Computed values

With r2SCAN, we obtain for Mg5Ni3Sb in C222 (no spin) a volume of 16.8 Å³/atom.
With SevenNet-l3i5 (machine-learned potential), we obtain for ScAlN₂ in P-4m2 a volume of 12.5 Å³/atom.
With PBEsol, we obtain for Au₇Zn in P2/m (-0.75% [010] uniaxial strain) a volume of 16.6 Å³/atom.
With PBE, we obtain for CeB₈ in R-3m a volume of 8.2 Å³/atom.
With r2SCAN+D4, we obtain for AsTeCl in P-3m1 a volume of 27.8 Å³/atom.
With PBEsol, we obtain for CaRh₂Si₂ in I4/mmm a volume of 16.3 Å³/atom.
With r2SCAN, we obtain for LaWMo₃N₅ in P4mm a volume of 12.4 Å³/atom.
With r2SCAN+rVV10, we obtain for PbZrF₈ in Pc a volume of 12.1 Å³/atom.
With PBEsol, we obtain for TiNb₃C₄ in Pm-3m a volume of 10.7 Å³/atom.
Calculations on elpasolite caesium silver bismuth chloride with HSE06+D3 yield a volume of 30.7 Å³/atom. As measured, it has a volume of 31.43 Å³/atom (293 K, diffraction).
Calculations on LiAlHf₂N₄ in I-4m2 (NM calculation) with r2SCAN yield a volume of 10.4 Å³/atom.
With rev-vdW-DF2, we obtain for cubic rhenium(VI) oxide (at 20 GPa) a volume of 12.6 Å³/atom. Experiment gives ReO3 (Pm-3m) at ambient pressure a volume of 13.02 Å³/atom (diffraction).
Calculations on Co2MnAl in Fm-3m with r2SCAN yield a volume of 11.3 Å³/atom.
With PBEsol, we obtain for InGaAsSb in Pm ((010) plane strained biaxially by -3%) a volume of 27.4 Å³/atom.
With PBE, we obtain for IrRhCu6 in P-6m2 a volume of 12.7 Å³/atom.
Calculations on Ba₂NiZrO₆ in Fm-3m with r2SCAN yield a volume of 12.9 Å³/atom.